| Crystal | Symmetry | Method | Remark | Result | measured |
|---|---|---|---|---|---|
| U$_{2}$Ni$_{3}$Be | P6$_{3}$/mmc, #194 | r2SCAN meta-GGA | - | maximum local magnetic moment 1.40 μ_B; saturation magnetization 0.00 T; abs(P(E$_{F}$)) 0.0 %; energetic preference for ferromagnetism over the lowest-lying alternative ordering -12 meV per magnetic atom | - |
| Zn$_{3}$Ni$_{3}$Co$_{2}$Se$_{8}$ | P$\bar{4}$, #81 | r2SCAN meta-GGA | - | maximum local magnetic moment 2.25 μ_B; saturation magnetization 0.00 T; abs(P(E$_{F}$)) 99 % | - |
| YCo$_{4}$Ni | P$\bar{6}$m2, #187 | r2SCAN meta-GGA | - | maximum local magnetic moment 1.86 μ_B; saturation magnetization 0.95 T; abs(P(E$_{F}$)) 57 %; energetic preference for ferromagnetism over the lowest-lying alternative ordering 67 meV per magnetic atom | - |
| CaVO$_{3}$ | P$\bar{1}$, #2 | r2SCAN+U | - | maximum local magnetic moment 0.75 μ_B; saturation magnetization 0.00 T; energetic preference for ferromagnetism over the lowest-lying alternative ordering -12 meV per magnetic atom | - |
| Li$_{3}$Co$_{5}$O$_{10}$ | C2/m, #12 | r2SCAN+U | - | maximum local magnetic moment 1.02 μ_B; saturation magnetization 0.00 T; energetic preference for ferromagnetism over the lowest-lying alternative ordering -14 meV per magnetic atom | - |
| Cs$_{2}$HgSn | P$\bar{4}$m2, #115 | r2SCAN meta-GGA | - | maximum local magnetic moment 0.02 μ_B; saturation magnetization 0.01 T; abs(P(E$_{F}$)) 36 % | - |
| YBr | C2/m, #12 | r2SCAN+rVV10 | - | maximum local magnetic moment 0.12 μ_B; saturation magnetization 0.06 T; abs(P(E$_{F}$)) 46 %; energetic preference for ferromagnetism over the lowest-lying alternative ordering 4.8 meV per magnetic atom | - |
| TlFeF4 | P-62m | r2SCAN+U+rVV10 | - | maximum local magnetic moment 4.00 μ_B; saturation magnetization 0.00 T; energetic preference for ferromagnetism over the lowest-lying alternative ordering -77 meV per magnetic atom | - |
| CsSrMn$_{2}$Sb$_{4}$ | P4mm, #99 | r2SCAN meta-GGA | - | maximum local magnetic moment 4.11 μ_B; saturation magnetization 0.00 T; abs(P(E$_{F}$)) 0.0 %; energetic preference for ferromagnetism over the lowest-lying alternative ordering -253 meV per magnetic atom | - |
| Sr7UGe8 | Cmm2 | DFT (PBE) | - | maximum local magnetic moment 2.70 μ_B; saturation magnetization 0.00 T; abs(P(E$_{F}$)) 0.0 %; energetic preference for ferromagnetism over the lowest-lying alternative ordering -8 meV per magnetic atom | - |
| GdZnSn | P3m1, #156 | r2SCAN meta-GGA | - | maximum local magnetic moment 7.19 μ_B; saturation magnetization 1.20 T; abs(P(E$_{F}$)) 2 %; energetic preference for ferromagnetism over the lowest-lying alternative ordering 3 meV per magnetic atom | - |
| ZnMn2O4 | Fddd | r2SCAN+U+rVV10 | - | maximum local magnetic moment 3.32 μ_B; saturation magnetization 0.00 T; energetic preference for ferromagnetism over the lowest-lying alternative ordering -45.7 meV per magnetic atom | - |
| MgMn$_{3}$Te$_{4}$ | Pmma, #51 | r2SCAN+rVV10 | - | maximum local magnetic moment 4.39 μ_B; saturation magnetization 0.00 T; energetic preference for ferromagnetism over the lowest-lying alternative ordering -130 meV per magnetic atom | - |
| BaCr$_{2}$Cl$_{6}$ | Cmcm, #63 | DFT (PBE) | - | maximum local magnetic moment 3.45 μ_B; saturation magnetization 0.40 T; abs(P(E$_{F}$)) 100 %; energetic preference for ferromagnetism over the lowest-lying alternative ordering 26 meV per magnetic atom | - |
| antiperovskite Co$_{3}$PdN | - | r2SCAN meta-GGA | - | maximum local magnetic moment 1.74 μ_B; saturation magnetization 1.21 T; abs(P(E$_{F}$)) 82 %; energetic preference for ferromagnetism over the lowest-lying alternative ordering 91 meV per magnetic atom | Co3PdN (Pm-3m): ordered moment 1.2 μB (film, for Co, magnetometry) |
| LaTc$_{3}$Si$_{2}$ | P6/mmm, #191 | r2SCAN meta-GGA | the magnetic order is undecided | maximum local magnetic moment 0.60 μ_B; saturation magnetization 0.22 T; abs(P(E$_{F}$)) 7 %; energetic preference for ferromagnetism over the lowest-lying alternative ordering 3.7 meV per magnetic atom | - |